[r2SCAN] In8P7As [Cm, no. 8], (010)-plane biaxial strain: -2%: volume = 25 Å³/atom
[MEAM (force field)] fcc Ca [Fm-3m, no. 225], at p = 2 GPa: volume = 40 Å³/atom [observed: Ca (Fm-3m) at ambient pressure: volume = 43.93 Å³/atom (298 K, diffraction)]
[HSE06] CdTe: volume = 36 Å³/atom [observed: volume = 34.01 Å³/atom (diffraction)]
[r²SCANh] NbYCa2O6 [R3, no. 146]: volume = 13 Å³/atom